Simulation summary

* W₆Mo₅Cr in P1̄, #2: r²SCAN calculated bandgap 0.0 eV
* Pd₃Cd in Pm3̄m, #221: revTPSS calculated bandgap 0.0 eV
* Lu2Si2O7 in C2/m, +3.38% shear strain between [001] and [010]: v2-sregTM calculated bandgap 4.6 eV; vs measured: unstrained Lu2Si2O7 (C2/m): optical gap 7.15 eV (10 K, exciton peak in synchrotron VUV luminescence excitation)
* CoScCl₆ in C2, #5: HSE calculated bandgap 3.4 eV